Computed values

| Formula | Space group | System | experiment | Method | Result |
|---|---|---|---|---|---|
| Au4 Ge4 La3 Y1 | C2/m, monoclinic | - | - | HSE | volume per atom 23 A^3/atom |
| Ni3 Ti1(202̄1) surface | P6₃/mmc, hexagonal | no spin | - | r²SCAN | work function Φ 4.6 eV |
| Al2 Ga1 N3(111) surface | Cm, monoclinic | terminated by Al₃N₃ over Ga₂AlN₃, from the bulk band edges | - | r²SCAN | CBM depth below vacuum 2.2 eV |
| kagome-staircase Ni₃V₂O₈ | - | - | a = 5.932, b = 11.385, c = 8.239 Å (299 K, diffraction, on the paper's own axes) | HSEsol | lattice parameter a 5.849 Å; lattice parameter b 11.270 Å; unit-cell parameter c 8.145 Å |